{"compound": "MgBe₄SSe₄", "space_group": "I-4m2", "method": "GGA-PBEsol", "lowest Γ-point phonon frequency excluding acoustic modes (imaginary reported as negative) [cm^-1]": 58.71}
{"compound": "C₄H₁₂I₅N", "space_group": "C2/c", "measured": "volume = 17.30 Å³/atom (296 K, diffraction)", "method": "r2SCAN+rVV10", "mean atomic volume [Å³/atom]": 16.5}
{"compound": "CaAl2S4", "space_group": "Fddd", "system": "at 600 K", "method": "r²SCAN", "median group speed of heat-carrying modes in the direction of poorest heat conduction [km s⁻¹]": 2.4, "median phonon lifetime (heat-carrying modes, minimum-κ direction) [ps]": 3.4}
{"compound": "Mg₂Au₉Zn", "space_group": "P4/mmm", "system": "V_Au⁰ center (site 1 of 4), 24-atom simulation cell, with respect to the elemental phases", "method": "BEEF-vdW", "remark": "doubtful: it includes the strain energy of another functional's geometry", "formation energy E_f [eV]": -0.04}
{"compound": "ZrCuGa5", "space_group": "P4/mmm", "method": "r²SCAN", "ε_2^inter(0.5 eV)": 78, "ε_2^inter(0.75 eV)": 59, "ε_2^inter(1 eV)": 48, "ε_2^inter(1.25 eV)": 35, "ε_2^inter(1.5 eV)": 33, "ε_2^inter(2 eV)": 27}
{"compound": "Ag₂Ga₂Se₃S", "space_group": "C2", "system": "V_S center, under the most favorable growth conditions for the defect", "method": "r2SCAN with HSE06 band edges", "formation energy with the Fermi level at midgap [eV]": 1.38}
{"compound": "LiBF4", "space_group": "P3121", "system": "holes", "method": "HSE06 + spin-orbit coupling", "remark": "The holes are so heavy that they may hop rather than move in bands, which the calculation assumes", "900 K Seebeck coefficient when doped to 1e+18 carriers per cubic centimeter [μV K⁻¹]": 970, "900 K Seebeck coefficient when doped to 1e+19 carriers per cubic centimeter [μV K⁻¹]": 771, "900 K Seebeck coefficient when doped to 1e+20 carriers per cubic centimeter [μV K⁻¹]": 573, "900 K Seebeck coefficient when doped to 1e+21 carriers per cubic centimeter [μV K⁻¹]": 374}
{"compound": "KHg₂F₆", "space_group": "R32", "method": "r²SCAN", "current spin polarization P (majority minus minority) [%]": 0.00, "ħω_p (minimum over directions) [eV]": 2.78, "ω_p (maximum over directions) [eV]": 2.78, "resistivity scaling figure of merit ρ_0 × λ [10⁻¹⁶ Ω m²]": 28.5, "resistivity times electron mean free path along the axis where the product is smallest [10⁻¹⁶ Ω m²]": 28.5, "ρλ along the worst axis [10⁻¹⁶ Ω m²]": 28.6}
{"compound": "SrRu2S4O2", "space_group": "C2", "method": "AM05", "mean density of states in a window of roughly ±0.2 eV centred on E_F [states/eV per atom]": 0.508}
{"compound": "CaAu₄Zn₂Al", "space_group": "R-3m", "method": "r²SCAN", "ε_2^inter(0.5 eV)": 56, "ε_2^inter(0.75 eV)": 54, "ε_2^inter(1 eV)": 42, "ε_2^inter(1.25 eV)": 31, "ε_2^inter(1.5 eV)": 21, "ε_2^inter(2 eV)": 15}
{"compound": "Be₅SSe₄", "space_group": "R3m", "method": "HSE", "CBM effective mass [mₑ]": 0.34}
{"compound": "Zr₃Mn₂Cu", "space_group": "P4/mmm", "method": "r²SCAN", "CIE 1976 lightness": 76, "a*": 0.00, "b*": 7, "colour coordinate C* (CIELAB)": 7}
{"compound": "Sr(0001) with a Pt(111) overlayer", "method": "r2SCAN+rVV10", "interfacial work of separation [J m-2]": 3.25, "minimum distance across the interface d_min [Å]": 2.78, "Φ(Pt) − Φ(Sr) [eV]": 3.03}
{"compound": "C₅H₈N₄O₆", "space_group": "P-1", "method": "r2SCAN + spin-orbit coupling", "r2SCAN E_g w/ SOC [eV]": 2.35}
{"compound": "rhombohedral CoZrF₆", "system": "T = 300 K", "method": "r2SCAN+U", "frequency below which phonons contribute 50% of κ_L [cm^-1]": 65, "frequency below which phonons contribute 90% of κ_L [cm^-1]": 208}
{"compound": "N2H3I3", "space_group": "P21/m", "method": "r2SCAN+rVV10", "CBM effective mass [mₑ]": 0.66}
{"compound": "Sr2ZnAsP", "space_group": "Cmc21", "method": "r2SCAN + spin-orbit coupling", "spin-orbit splitting energy Δ_0 of the valence band [eV]": 0.13, "magnitude of the valence-band spin splitting [meV]": 0.00, "VB spin-splitting coefficient α [eV Å]": 0.07, "spin splitting of the conduction band [meV]": 0.00}
{"compound": "NaTl₃Ce₂Se₆", "space_group": "C2/m", "method": "r2SCAN+rVV10", "average atomic basin volume of sodium from Bader analysis [Å3]": 9.8, "average atomic basin volume of thallium from Bader analysis [Å3]": 30.8, "average atomic basin volume of cerium from Bader analysis [Å3]": 19.7, "average atomic basin volume of selenium from Bader analysis [Å3]": 35.0}
{"compound": "RbCrSnO₄", "space_group": "Pm", "method": "r2SCAN+U", "m_h* along b [mₑ]": 2.4}
{"compound": "La₃Ni₄Al₇", "space_group": "C2/m", "method": "r²SCAN", "CIE 1976 lightness": 80, "a*": 2, "b*": 3, "colour coordinate C* (CIELAB)": 4}
{"compound": "ScZr₃", "space_group": "Pmmn", "method": "r²SCAN", "average atomic basin volume of scandium from Bader analysis [Å3]": 13.7, "average atomic basin volume of zirconium from Bader analysis [Å3]": 26.9}
{"compound": "1T-MnO₂", "measured": "MnO2 (Braunstein): formation enthalpy = -520 kJ/mol (298 K)", "method": "HSE", "remark": "doubtful: it includes the strain energy of another functional's geometry", "formation energy [eV per atom]": -1.57}
{"compound": "MgInCrO₄", "space_group": "P4₁22", "system": "T = 300 K", "method": "r2SCAN+U", "third-order anharmonic force in classically sampled thermal configurations as a percent of the harmonic force": 15, "four-phonon percentage of the total scattering rate of heat-carrying phonons": 2, "percentage contribution of tunneling to thermal conductivity": 2}
{"compound": "BaSrZrS₂Te₂", "space_group": "Cmcm", "method": "HSE", "mean atomic volume [Å³/atom]": 30.6}